monoclinic HgAlInSe4 (space group C2, No. 5) was studied in DFT (PBEsol), where its volume equals 27.1 Å3/atom.

Within DFT (PBEsol), rock-salt BaS (space group Fm-3m) is found to have a volume of 31.9 Å3/atom. When it is measured, the volume is 32.58 Å³/atom (diffraction).